Simulation summary

[r2SCAN] Mn9RuSn2 (P-3m1): bulk modulus = 83 GPa
[PBEsol] Cd3ZnSe2Te2 (Amm2): bulk modulus = 48 GPa
[r2SCAN] Sr3Cu4 (Cmcm): bulk modulus = 39 GPa
[r2SCAN] HfTaP (Pnma): bulk modulus = 196 GPa
[r2SCAN] Ca2PtIrN2 (Pmmm): bulk modulus = 123 GPa
[r2SCAN] VCo (Pm-3m): bulk modulus = 210 GPa
[r2SCAN] YMn4Ga4Al4 (I4/mmm): bulk modulus = 86 GPa
[HSE06+D3(BJ)] Sc2SiGeTe6 (R3): bulk modulus = 34 GPa
[r2SCAN] SrIn3Al (I4mm): bulk modulus = 46 GPa
[PBE, Reuss's bound, as under hydrostatic pressure] delafossite cuprous chromite: bulk modulus = 133 GPa; vs measured: bulk modulus 156.7 GPa (powder, high-pressure X-ray diffraction)
[r2SCAN] beryllium aluminate (P-3m1): bulk modulus = 227 GPa; vs measured: BeAl2O4 (chrysoberyl): bulk modulus 242 GPa (single crystal, isothermal, K' assumed 4, diamond anvil cell XRD)
[r2SCAN] YCuW2O8 (P2/c): bulk modulus = 102 GPa
[PBEsol] CrGa (P4/nmm): bulk modulus = 169 GPa
[r2SCAN] CaAu2In (P6_3/mmc): bulk modulus = 77 GPa
[r2SCAN] Na3WN3 (Cc): bulk modulus = 58 GPa
[r2SCAN] Cs3Fe2GaO6 (P2_1): bulk modulus = 57 GPa